Calculated properties

- trigonal TiMgTeO6 (P-31c, trigonal): r2SCAN meta-GGA V/N 11 Å³ per atom
- trigonal Lu2O2Te (P-3m1, trigonal), biaxial ε_∥ = -0.5%, (10-10) plane: PET-OMat-S (machine-learned potential) V/N 18 Å³ per atom
- orthorhombic AgLa4SiN (Cmcm, orthorhombic): r2SCAN meta-GGA V/N 28 Å³ per atom
- Eu2Y3S6 (C2/m): r2SCAN meta-GGA V/N 25 Å³ per atom
- tetragonal InCu2Er2 (P4/mbm, tetragonal): r2SCAN meta-GGA V/N 20 Å³ per atom
- rhombohedral HAlO2 (R3m, rhombohedral): DFT-LDA (remark: doubtful: the cell isn't fully relaxed) V/N 8 Å³ per atom; vs measured: HAlO2 (Pnma): volume = 7.38 Å³/atom (diffraction)
- cubic krypton (Im-3m, cubic), under 1 GPa pressure: HSE06+D3 V/N 43 Å³ per atom
- tetragonal AlKSiO4 (I-4, tetragonal): SOGGA11 V/N 17 Å³ per atom; vs measured: AlKSiO4 (P63): volume = 14.32 Å³/atom (diffraction)
- orthorhombic IrSr2O3 (Immm, orthorhombic): DFT (PBEsol) V/N 15 Å³ per atom
- tetragonal SnCdNaCsS4 (I-4, tetragonal): r2SCAN meta-GGA V/N 29 Å³ per atom
- monoclinic CuTeBr (P2_1/c, monoclinic): r2SCAN+rVV10 V/N 27 Å³ per atom; vs measured: CuTeBr (Fddd): volume = 26.53 Å³/atom (diffraction)
- rhombohedral ErNd3O6 (R-3, rhombohedral): r2SCAN meta-GGA V/N 16 Å³ per atom
- tetragonal ordered Sr0.5Ca0.5Te3 (P-4, tetragonal): DFT-LDA V/N 30 Å³ per atom
- TiAs2O6H2 (P-3): rVV10 V/N 12 Å³ per atom
- zirconium carbosulfide MAX phase, biaxial ε_∥ = +3%, (10-10) plane: DFT (PBEsol) V/N 16 Å³ per atom; vs measured: unstrained Zr2CS (P63/mmc): volume = 15.12 Å³/atom (diffraction)
- orthorhombic Fe2YCAs (Cmcm, orthorhombic): r2SCAN meta-GGA V/N 14 Å³ per atom
- laitakarite (Bi4Se3): r2SCAN+rVV10 V/N 31 Å³ per atom; vs measured: volume = 30.08 Å³/atom (diffraction)
- tetragonal ordered GaP0.4As0.4Sb0.2 (I-4m2, tetragonal): DFT-LDA V/N 22 Å³ per atom
- Rh2AlSi (Cmcm): r2SCAN meta-GGA V/N 13 Å³ per atom
- triclinic C11H11BrS3Si (P-1, triclinic): r2SCAN+rVV10 V/N 12 Å³ per atom
- orthorhombic ordered Sr0.25Ca0.75Si (Pmm2, orthorhombic): r2SCAN meta-GGA V/N 25 Å³ per atom
- orthorhombic Al3CoO4F4 (Pmm2, orthorhombic): r2SCAN+U+rVV10 V/N 10 Å³ per atom
- ZrPt2Ga (P63/mmc): DFT (PBEsol) V/N 17 Å³ per atom
- tetragonal Fe2Ge3 (P-4c2, tetragonal): HSE06+D3 V/N 14 Å³ per atom
- orthorhombic Fe3Mn13 (Amm2, orthorhombic), biaxial ε_∥ = -2.4%, (100) plane: SevenNet-0 (machine-learned potential) V/N 11 Å³ per atom
- C4H5N3O5 (P-1), at 3 GPa: r2SCAN+D3(BJ) V/N 8 Å³ per atom; vs measured: C4H5N3O5 (P-1) at ambient pressure: volume = 9.84 Å³/atom (170 K, diffraction)
- Cs2Cd3Te4 (Ibam): r2SCAN+rVV10 V/N 38 Å³ per atom; vs measured: volume = 37.08 Å³/atom (diffraction)
- Na4U3TiN8 (C2): r2SCAN meta-GGA V/N 14 Å³ per atom
- Cd4BeS5 (I-4): r2SCAN+rVV10 V/N 22 Å³ per atom
- Ba6In2Ga (P42/mnm): r2SCAN meta-GGA V/N 44 Å³ per atom
- hexagonal Mg14SiSb (P-6m2, hexagonal): r2SCAN meta-GGA V/N 22 Å³ per atom
- triclinic Nb7Hf2C6 (P1, triclinic): DFT (PBEsol) V/N 13 Å³ per atom